Simulation summary

According to r²SCAN+rVV10 with HSE06 band edges, a cubic Co (100)/tetragonal CuInS<sub>2</sub> (103) Schottky contact (remark: this method failed a lab check: a barrier's change between two metals on one substrate) has an electron barrier of 0.448 eV and a hole barrier of 0.740 eV.
According to r2SCAN, GdYO3 (Pnma) has a calculated band gap of 4.73 eV.
According to r²SCAN+rVV10 shifted to the HSE06 gap, C<sub>28</sub>H<sub>24</sub>O<sub>4</sub>S<sub>4</sub> (P-1) has a refractive index at long wavelengths of 1.85, an electronic permittivity of 3.43, a refractive index at 589 nm of 1.92, a birefringence at long wavelengths of 0.305, a birefringence at 589 nm of 0.362 and a Abbe number of 17.
According to r2SCAN, Ni<sub>4</sub>AuGa intermetallic (C2/m) has a mean Bader charge (Ni) of 0.03 e, a mean Bader charge (Au) of -0.63 e and a mean Bader charge (Ga) of 0.52 e.
According to r2SCAN, a (100) slab of tantalum niobium oxide TaNbO<sub>4</sub> (C2/m) (outermost layer O, subsurface Nb) has a surface energy of 1.31 J/m².
At the r2SCAN level, Sr2ScTeO6 (R-3) shows a plasma frequency of 2.35 eV, a rms Fermi velocity of 3.07 ×10⁵ m/s, a resistivity times mean free path of 27.8 ×10⁻¹⁶ Ω m², a lowest plasma frequency of 2.31 eV, a highest plasma frequency of 2.37 eV and a resistivity times mean free path along best axis of 27.7 ×10⁻¹⁶ Ω m².
At the HSE06 with spin–orbit coupling level, holes in F1 H3 K1 O4 P1 (P2<sub>1</sub>/c) (remark: The holes are so heavy that they may hop rather than move in bands, which the calculation assumes) shows a Seebeck coefficient at 300 K (doping 1e+18 per cm³) of 838 μV/K, a Seebeck coefficient at 300 K (doping 1e+19 per cm³) of 640 μV/K, a Seebeck coefficient at 300 K (doping 1e+20 per cm³) of 441 μV/K and a Seebeck coefficient at 300 K (doping 1e+21 per cm³) of 240 μV/K.
At the HSE06 with spin–orbit coupling level, electrons in half-Heusler ScPdSb (F-43m) shows a highest power factor over relaxation time (300 K) of 21 ×10¹⁰ W/(m K² s), a highest power factor over relaxation time (600 K) of 53 ×10¹⁰ W/(m K² s) and a highest power factor over relaxation time (900 K) of 89 ×10¹⁰ W/(m K² s).
According to r²SCAN with HSE06 band edges, Mn on Cu's site in CaCuSF (P4/nmm) has a zero phonon line (hole capture at charge 0) of 2.29 eV, a relaxation energy (hole capture at charge 0) of 0.59 eV, a mean phonon energy (hole capture at charge 0) of 29 meV, a lower bound on the Huang Rhys factor (hole capture at charge 0) of 20.4 and an emission peak if radiative (hole capture at charge 0) of 1.70 eV.
According to r²SCAN+U, Li1 Ni1 O8 S2 (P1) has a magnetic moment of 0.03 μB per atom.
According to r2SCAN, praseodymium(III) arsenate (PrAsO<sub>4</sub>) (I4<sub>1</sub>/a) (at 600 K) has a lattice thermal conductivity (a) of 4.5 W/(m K), a lattice thermal conductivity (b) of 4.5 W/(m K) and a lattice thermal conductivity (c) of 3.4 W/(m K).
According to r2SCAN, YbPtGa intermetallic (Pnma) has a unscreened plasma energy of free electrons of 3.43 eV, a least unscreened plasma energy over polarisations of 2.54 eV, a lowest plasmon of 13.92 eV, a plasmonic quality −ε1/ε2 at 633 nm of 0.47, a sunlight absorbed by an opaque piece of 37 % and a daylight through a 10 nm film of 36 %.
At the PBEsol+D3 level, α-magnesium sesquicarbide shows a hole mass (harmonic mean over directions) of 1.211 m_e.
According to r²SCAN+rVV10, orthorhombic CrB<sub>4</sub> (001) grown on cubic PbS (110) has a shortest distance across of 1.91 Å.
According to r2SCAN, RhPt<sub>6</sub>Cu<sub>5</sub> intermetallic (Immm) has a states at Fermi level with spin-orbit coupling of 0.92 per eV per atom and a cohesive energy with spin-orbit coupling of 4.75 eV/atom.
According to r2SCAN, DyZn<sub>5</sub> intermetallic (P6/mmm) has a plasma energy (a) of 5.0 eV and a plasma energy (c) of 5.8 eV.
At the r2SCAN level, Ba6 N6 O1 Os2 (R-3) shows a quadrupole coupling size (O) of 0.212 MHz, a highest NQR line (O) of 0.063 MHz, a field gradient Vzz (N) of 3.84 ×10²¹ V/m², a field gradient's asymmetry (N) of 0.39, a quadrupole coupling size (N) of 1.90 MHz and a highest NQR line (N) of 1.61 MHz.
At the HISS+SOC level, As1 Ca2 Cd1 Sb1 (Cmc2<sub>1</sub>) (on the lattice of Ca2MgAsSb) shows a calculated band gap of 1.45 eV.
At the r²SCAN+rVV10 level, tetragonal TaNi<sub>2</sub> (001) grown on cubic CdSe (100) shows a shortest distance across of 2.47 Å and an interface dipole of -1.10 eV.
At the r²SCANh level, the magnesium cadmium zinc selenide Mg<sub>2</sub>CdZn<sub>2</sub>Se<sub>5</sub> (I-4m2) (+1.2% uniaxial strain along [100]) shows a calculated smallest direct gap of 2.632 eV.
At the PET-MAD-S 1.6+D3(BJ) (machine-learned potential) level, the silver potassium rubidium fluoride AgK<sub>2</sub>Rb<sub>2</sub>F<sub>5</sub> (C2/m) shows a lowest optical phonon at the zone centre (negative if imaginary) of 48.85 cm⁻¹.
According to r²SCAN+rVV10, the rubidium lithium yttrium chloride Rb<sub>2</sub>LiYCl<sub>6</sub> (P2<sub>1</sub>/c) has a volume of 26.9 Å³ per atom.
At the r²SCAN+rVV10 level, Sn5AsTe4 (I4/mmm) shows a calculated band gap with spin-orbit coupling of 0.00 eV.
At the r²SCAN+rVV10 level, In1 Sb2 Se1 (R3m) shows an elastic constant (C11) of 73.6 GPa, an elastic constant (C12) of 41.9 GPa, an elastic constant (C13) of 25.3 GPa, an elastic constant (C33) of 34.2 GPa, an elastic constant (C44) of 10.6 GPa and an elastic constant (C14) of 0.8 GPa.
According to SOGGA, the Cd<sub>Al</sub> defect in Al1 As3 In3 P1 (Pm) (1 in 4) (remark: doubtful: it includes the strain energy of another functional's geometry) has a substitution energy of 1.12 eV.
At the r2SCAN level, KLiPdF6 (P312) shows an electron mass (in the ab plane) of 18 m_e and an electron mass (along c) of 23 m_e.
According to HSE06, diffusion of interstitial lanthanum in zinc(II) selenide (ZnSe) (triply positive) (remark: this method missed its lab check) has a migration barrier (in all three dimensions) of 0.55 eV.
According to HSE06 with spin–orbit coupling, chalcopyrite MgGeSb<sub>2</sub> has a undoped Seebeck coefficient with scattering by density of states (600 K) of 190 μV/K and a undoped Seebeck coefficient with scattering by density of states (900 K) of 198 μV/K.
Measurements on Cs2U2W2O13 (P-1) find a volume of 18.64 Å³/atom (298 K, diffraction). At the r2SCAN level, the cesium uranium tungsten oxide Cs<sub>2</sub>U<sub>2</sub>W<sub>2</sub>O<sub>13</sub> (P-1) shows a volume of 19.1 Å³ per atom.
At the r²SCAN+rVV10 shifted to the HSE06 gap level, Gd<sub>2</sub>(C<sub>3</sub>H<sub>2</sub>O<sub>6</sub>)<sub>3</sub>·6H<sub>2</sub>O (R32) shows a refractive index at 589 nm (across c) of 1.58 and a refractive index at 589 nm (along c) of 1.54.
At the r2SCAN level, Cl7 I1 Mn3 (Cm) shows a Curie Weiss temperature of 44 K and a magnon bandwidth of 36 meV.
According to r²SCAN+rVV10, ytterbium(II) iodide (YbI<sub>2</sub>) (P-3m1) has a volume of 39.1 Å³ per atom.